ZnSbO3F (P-1, No. 2) / G0W0@r2SCAN / theoretical band gap by G0W0: 3.89 eV
ordered ZnSe0.8S0.2 (R3m, No. 160) / G0W0@r2SCAN / theoretical band gap by G0W0: 2.80 eV; vs measured: ZnSe0.8S0.2 (P63mc): band gap = 2.84 eV (nanostructure, UV-vis absorption edge)
perovskite SrBiO3 / G0W0@r2SCAN / theoretical band gap by G0W0: 1.31 eV